{"compound": "tetrataenite (NiFe)", "system": "uniaxial strain ε = +3% along [001]", "method": "revPBE", "V/N [Å^3/atom]": 12, "lab value": "unstrained NiFe (P4/mmm): volume = 11.49 Å³/atom (diffraction)"}
{"compound": "La2Ge", "space_group": "I4/mcm", "method": "DFT-PBE", "V/N [Å^3/atom]": 31}
{"compound": "AgScP2S6", "space_group": "P-31c", "method": "r²SCAN+rVV10", "V/N [Å^3/atom]": 21, "lab value": "volume = 21.28 Å³/atom (diffraction)"}
{"compound": "hexagonal lithium peroxide", "method": "DFT-PBEsol", "V/N [Å^3/atom]": 8, "lab value": "volume = 8.47 Å³/atom (diffraction)"}
{"compound": "delafossite copper(I) aluminate", "space_group": "R-3m", "system": "-0.5% (0001) biaxial strain", "method": "PBEsol+D3", "V/N [Å^3/atom]": 10, "lab value": "unstrained CuAlO2 (R-3m): volume = 10.04 Å³/atom (diffraction)"}
{"compound": "Ca2PBr", "space_group": "R-3m", "method": "r²SCAN+rVV10", "V/N [Å^3/atom]": 27}
{"compound": "Ca3Ni7Cu2", "space_group": "R-3m", "method": "DFT-r2SCAN", "V/N [Å^3/atom]": 14}
{"compound": "CsNaBeF4", "space_group": "P63", "method": "SevenNet-0 (machine-learned potential)", "V/N [Å^3/atom]": 19}
{"compound": "LiYBr", "space_group": "R-3m", "method": "r²SCAN+D4", "V/N [Å^3/atom]": 27}
{"compound": "AlB2-type tantalum diboride", "space_group": "P6/mmm", "system": "under 6 GPa pressure", "method": "DFT-PBE", "V/N [Å^3/atom]": 9, "lab value": "TaB2 (P6/mmm) at ambient pressure: volume = 8.90 Å³/atom (diffraction)"}
{"compound": "barium calcium tungstate (Ba2CaWO6)", "space_group": "Fm-3m", "method": "DFT-HSE06", "V/N [Å^3/atom]": 15, "lab value": "Ba2CaWO6 (I4/m): volume = 14.76 Å³/atom (diffraction)"}
{"compound": "CaBe2N2", "space_group": "Fddd", "method": "DFT-PBE", "V/N [Å^3/atom]": 9, "lab value": "CaBe2N2 (I4/mcm): volume = 10.64 Å³/atom (diffraction)"}
{"compound": "K2GaAlSi2", "space_group": "P-6m2", "method": "r²SCAN+rVV10", "V/N [Å^3/atom]": 27}
{"compound": "B2AlSb3", "space_group": "I-4m2", "method": "DFT-PBEsol", "V/N [Å^3/atom]": 21}
{"compound": "K2UCmO6", "space_group": "I4/mmm", "method": "r²SCAN+U", "V/N [Å^3/atom]": 16}
{"compound": "antifluorite beryllium carbide", "system": "uniaxial strain ε = +1.6% along [111]", "method": "DFT-PBEsol", "V/N [Å^3/atom]": 7, "lab value": "unstrained Be2C (Fm-3m): volume = 6.77 Å³/atom (diffraction)"}
{"compound": "TiAgCuAl", "space_group": "P4mm", "method": "EAM (force field)", "V/N [Å^3/atom]": 16}
{"compound": "RbTaOCl4", "space_group": "P4", "method": "r²SCANh", "V/N [Å^3/atom]": 27}
{"compound": "ordered Hf0.8Zr0.2C", "space_group": "R-3m", "system": "-2% (0001) biaxial strain", "method": "DFT-PBE", "V/N [Å^3/atom]": 12}
{"compound": "BiIn2", "space_group": "Fm-3m", "method": "MS2", "V/N [Å^3/atom]": 33}
{"compound": "zinc germanium nitride (ZnGeN2)", "space_group": "R-3m", "system": "-2.4% (0001) biaxial strain", "method": "PBEsol+D3", "V/N [Å^3/atom]": 9, "lab value": "unstrained ZnGeN2 (Pna21): volume = 11.40 Å³/atom (diffraction)"}
{"compound": "potassium iodide (KI)", "space_group": "I41/amd", "method": "DFT-PBE", "V/N [Å^3/atom]": 50, "lab value": "KI (Fm-3m): volume = 43.78 Å³/atom (diffraction)"}
{"compound": "Nb2CSe2", "space_group": "R-3m", "method": "r²SCAN+rVV10", "V/N [Å^3/atom]": 17}
{"compound": "cesium hexachloroplumbate(IV) (Cs2PbCl6)", "space_group": "Fm-3m", "system": "+1.2% (001) biaxial strain", "method": "DFT-PBEsol", "V/N [Å^3/atom]": 32, "lab value": "unstrained Cs2PbCl6 (Fm-3m): volume = 31.57 Å³/atom (diffraction)"}